compound; space group; system; method; remark; result; observed
AgCuIn2Se4; I-4, #82; -; r²SCAN+rVV10; -; "mean force-constant self-term for Ag 54 N/m; mean force-constant self-term for Cu 60 N/m; mean force-constant self-term for In 134 N/m; mean force-constant self-term for Se 126 N/m"; -
tetrahedrite Cu12Sb4S13; -; -; HSE06; -; calculated bandgap 0.0 eV; -
Sc3MnAl3Sn2; P-62m; -; r2SCAN; -; "principal component of the electric field gradient at the scandium site 0.59 ×10²¹ V/m²; scandium electric field gradient (EFG) asymmetry parameter 0.62; modulus of the scandium nuclear quadrupole coupling e²Qq/h 3.13 MHz; highest nuclear quadrupole resonance frequency of scandium 0.643 MHz; principal component of the electric field gradient at the manganese site -0.49 ×10²¹ V/m²; manganese electric field gradient (EFG) asymmetry parameter 0.00"; -
BaRh2Al3; Cmcm; -; r2SCAN; -; "real part of the dielectric function at 633 nm -5.3; imaginary permittivity ε″ at 633 nm 14"; -
NaTl2TaS4; Pmn21, #31; -; r²SCAN+rVV10; -; "energy above the convex hull 57 meV per atom; cohesive energy 4.23 eV/atom; D_calc 5.25 g/cm^3; DFT+SOC formation energy -0.879 eV/atom"; -
Tb7MnBr12; R-3, #148; -; r²SCAN+rVV10; -; average spin moment ms per Mn site including the moments it induces 2 μ_B; -
Pt3Zn2 (10-11) surface; R-3m, #166; film thickness 9.7 Å; r2SCAN; -; near-Fermi-level density of states (DOS, window half-width ≈ 0.2 eV) 0.544 states/eV per atom; -
NiAlPSe; R3m, #160; -; PBEsol; -; "second-order elastic constant C13 72.97 GPa; second-order elastic constant C33 93.58 GPa; second-order elastic constant C44 9.35 GPa; polycrystalline Poisson's ratio ν (Hill average) 0.410; longitudinal wave speed cL in a polycrystal 5.112 km/s; isotropic aggregate VS 1.998 km/s"; -
Na4HgP2; R-3m, #166; P vacancy (V_P); r²SCAN+rVV10 with HSE06 band edges; -; "zero-phonon line for hole capture in charge state 0 1.25 eV; Franck-Condon shift dFC for capture of a hole by a center of charge 0 0.28 eV; mean energy of the phonons coupled to hole capture by a centre of charge 0 25 meV; lower limit on the Huang–Rhys factor for hole capture by a center of charge 0 11.1; classical hole capture barrier from the configuration coordinate diagram (initial charge 0) 0.85 eV; PL peak position for radiative hole capture by the 0 charge state 0.97 eV"; -
RaSbO2At; Cmcm, #63; -; r²SCAN+rVV10; -; "principal component of the electric field gradient at the oxygen site 6.71 ×10²¹ V/m²; oxygen electric field gradient (EFG) asymmetry parameter 0.69; modulus of the oxygen nuclear quadrupole coupling e²Qq/h 4.15 MHz; highest nuclear quadrupole resonance frequency of oxygen 1.16 MHz; principal component of the electric field gradient at the astatine site 25.7 ×10²¹ V/m²; astatine electric field gradient (EFG) asymmetry parameter 0.17"; -
Im-3m Na(111) on Cm InGa3N4(010) [wurtzite (11-20)]; -; -; r²SCAN+rVV10 with HSE06 band edges; this method failed a lab check: a barrier's change between two metals on one substrate; "n-type Schottky barrier height 0.174 eV; p-type Schottky barrier height 2.01 eV"; -
P2H; C2/m, #12; -; r²SCAN+rVV10; -; "mh* (5° from a) 0.32 m_e; hole effective mass at 5 degrees from the direction perpendicular to the ab plane 0.55 m_e; b-axis hole effective mass 1.1 m_e"; -
Ta4CrMn; P4/mmm, #123; -; r2SCAN; -; "magnetic ordering (Curie) temperature 67 K; magnetic transition temperature from mean-field theory (MFT) 104 K; paramagnetic Curie temperature θp 104 K; magnon bandwidth W 271 meV"; -
RbLuO2(0001)/RbTmS2(0001) junction, lattice match 2; -; -; r²SCAN+rVV10 with HSE06 band edges; 4f levels left out; "valence band lineup (RbLuO2 measured from RbTmS2) -0.521 eV; conduction band lineup (RbLuO2 measured from RbTmS2) 1.47 eV"; -
BaZrS3; P63/mmc; -; HSE06; -; "calculated smallest valence-to-conduction band separation at the same k-point 0.61 eV; calculated electronic band gap Eg with SOC included 0.61 eV; calculated lowest direct bandgap including spin-orbit interaction 0.61 eV"; "BaZrS3 (Pnma): band gap = 1.88 eV (powder, diffuse reflectance); BaZrS3 (orthorhombic perovskite, Pnma): band gap = 1.96 eV (single crystal, 80 K, photoluminescence)"
MgHgSe2; Pmn21; -; derived from AMSET without the carriers' screening of phonons (r²SCAN's bands fitted to HSE06's, with spin-orbit coupling), and from the phonons' Boltzmann equation (r²SCAN+rVV10); -; ZT_max (n-type, T = 600 K, κph scaled from 300 K) 0.35; -
Hg3BeSe4; I-42m, #121; -; HSE06+SOC; -; "thermoelectric power of the undoped crystal at 600 K with density-of-states scattering -593 μV/K; thermoelectric power of the undoped crystal at 900 K with density-of-states scattering -384 μV/K"; -
Y2Cu4AlSi3; P-4m2, #115; -; r2SCAN; -; "elastic stiffness C11 216 GPa; elastic stiffness C12 44.3 GPa; elastic stiffness C13 98.0 GPa; elastic stiffness C33 173 GPa; elastic stiffness C44 83.1 GPa; elastic stiffness C66 72.4 GPa"; -
MgBr2; R-3m, #166; -; r²SCAN+rVV10; -; "energy above the convex hull 0.0 meV per atom; cohesive energy 3.30 eV/atom; D_calc 3.84 g/cm^3"; MgBr2 (P-3m1): cohesive energy = 222.9 kcal/mol, density = 3720 kg/m³ (298 K)
ordered Mg0.75Zn0.25S; P-43m, #215; 300 K; r2SCAN; -; "median free path ℓ of the phonons that carry heat 70 nm; thermal-conductivity-weighted median phonon group velocity 3.1 km/s; median lifetime of heat-carrying phonons 23 ps"; -
Zn2SiO4; I-42m; at 600 K; r2SCAN; -; "ω at 50% κph accumulation (100 nm grains) 78 cm-1; ω at 90% κph accumulation (100 nm grains) 146 cm-1"; -
ordered WSe1.5S0.5; P-6m2, #187; electrons; r²SCAN+SOC; The undoped crystal's own electrons and holes change the coefficient by 10 μV/K or more up to 10¹⁸ per cm³ at 600 K and up to 10¹⁹ at 900 K, and the second set's often at heavier doping and lower temperature too. Those values hang on the gap, and on giving electrons and holes the same relaxation time. r2SCAN usually makes a gap too narrow. HSE06 gives these bands a gap of 0.77 eV; "Seebeck coefficient (1e+18 cm⁻³ doping, 600 K) -420 μV/K; Seebeck coefficient (1e+19 cm⁻³ doping, 600 K) -305 μV/K; Seebeck coefficient (1e+20 cm⁻³ doping, 600 K) -115 μV/K"; -
C7H5NO3S; P21/c; -; r²SCAN+rVV10; -; "average partial charge on carbon by Bader partitioning 0.18 e; average partial charge on hydrogen by Bader partitioning 0.20 e; average partial charge on oxygen by Bader partitioning -1.31 e; average partial charge on nitrogen by Bader partitioning -1.47 e; average partial charge on sulfur by Bader partitioning 3.13 e"; -
amorphous Ti–O (33.3 at.% Ti and 66.7 at.% O); -; Mn at the Ti position (Mn_Ti), mean value for the sites sampled; r2SCAN; "the same calculation in HSE06 failed its lab check; a learned potential made the glass"; "(0/+1) defect level above the top of the valence band 0.67 eV; (-1/0) defect level above the top of the valence band 1.86 eV; (-2/-1) defect level above the top of the valence band 2.50 eV; (-1/+1) defect level above the top of the valence band 1.26 eV"; -